Simulation summary

RPBE gives Al2Ge2O7 (space group #15) (compare: mixture) a RPBE equilibrium volume of 12.27 Å³/atom and an energy of formation E_f at the RPBE level of -2.073 eV per atom. Measurements on it find a volume of 11.39 Å³/atom (diffraction).
RPBE gives BeGeP2 (space group #122) (compare: mixture) a RPBE equilibrium volume of 18.16 Å³/atom and an energy of formation E_f at the RPBE level of -0.275 eV per atom.